hcp Zn (P63/mmc): calculated and measured properties

Melting point. Calculations give 673.1 K with PBEsol. In the lab it is 419 °C, or 692 K (approximate).

Shear modulus. Calculations give 45.6 GPa with PBE+D3, 37.9 GPa with PBE, 46.6 GPa with HSE06, 45.5 GPa with PBEsol, 22.25 GPa with MACE-MPA-0 (machine-learned potential), 44.4 GPa with r²SCAN, 50.9 GPa with HSEsol, 51.1 GPa with revPBE+D3, 40.5 GPa with optB86b-vdW, 46.9 GPa with LDA, 44.1 GPa with LAK, 33.8 GPa with RPBE, 46.7 GPa with SCAN and 49 GPa with r2SCAN+rVV10. In the lab it is 42 GPa (rolled), 39.4 GPa (hcp, polycrystal) and 39.6 GPa (single crystal, 295 K).

C44. Calculations give 39.2 GPa with SCAN, 32 GPa with optB86b-vdW, 39.2 GPa with HSE06, 36.7 GPa with vdW-DF-cx, 37.5 GPa with r²SCAN, 44.5 GPa with PBEsol, 44.2 GPa with PBE+D3, 46.7 GPa with revTPSS, 46.9 GPa with HSE06+D3, 12.91 GPa with CHGNet 0.3.0 (machine-learned potential), 50.6 GPa with revPBE+D3, 17.57 GPa with MACE-MPA-0 (machine-learned potential), 33.6 GPa with PBE and 50.5 GPa with r2SCAN+rVV10. Experiment gives 39.6 GPa (hexagonal, single crystal, 298 K), 38.3 GPa (hcp, single crystal, 298 K) and 40 GPa (hexagonal, single crystal, 298 K).

Bulk modulus. Calculations give 66.9 GPa with HSE06, 79.2 GPa with r2SCAN+D3, Reuss's bound, as under hydrostatic pressure, 85.14 GPa with PBEsol, 67.24 GPa with PBE, 60.1 GPa with revPBE, 76.8 GPa with HSEsol, 57.2 GPa with PBE, Reuss's bound, as under hydrostatic pressure, 97.5 GPa with LDA, 54.93 GPa with MACE-MPA-0 (machine-learned potential), 82.2 GPa with AM05, 80 GPa with r²SCAN, 83.7 GPa with PBE+D3, 54.9 GPa with RPBE and 72.9 GPa with LAK, Reuss's bound, as under hydrostatic pressure. Measurements give 59.8 GPa (hcp, isothermal), 72 GPa (293 K), 69.4 GPa (hcp, polycrystal, 293 K) and 58 GPa.

C13. Calculations give 62.8 GPa with OFR2, 70.8 GPa with r2SCAN+D4, 59.6 GPa with SCAN, 58.1 GPa with r²SCAN, 35.7 GPa with optB88-vdW, 65.43 GPa with PET-OMAD-S (machine-learned potential), 42.8 GPa with HSE06, 66.7 GPa with PBEsol, 48.5 GPa with PBE, 71.8 GPa with r2SCAN+rVV10, 54.8 GPa with vdW-DF-cx, 49.1 GPa with optB86b-vdW, 73.4 GPa with r2SCAN+D3 and 79.3 GPa with revTPSS. Measurements give 50.1 GPa (single crystal, 298 K, adiabatic), 48.2 GPa (single crystal), 53 GPa (single crystal, 300 K) and 50 GPa (hexagonal, single crystal, 298 K, adiabatic).

Highest zone-center phonon (calculated without LO-TO splitting). Calculations give 132 cm⁻¹ with PBE, 138 cm⁻¹ with HSEsol, 172 cm⁻¹ with LAK, 154.8 cm⁻¹ with PBEsol, 113 cm⁻¹ with PET-MAD, harmonic, on a structure that the potential relaxed and DFT didn't, 130 cm⁻¹ with OFR2, 164 cm⁻¹ with LDA, 118 cm⁻¹ with RPBE, 151 cm⁻¹ with r²SCAN, 161 cm⁻¹ with r2SCAN+D4, 186 cm⁻¹ with revTPSS, 129 cm⁻¹ with HSE06, 131 cm⁻¹ with PBE0 and 170 cm⁻¹ with PET-OMat, harmonic, on a structure that the potential relaxed and DFT didn't. Experiment gives 4.57 THz, or 152 cm⁻¹ (hcp, 80 K, Γ3+ mode).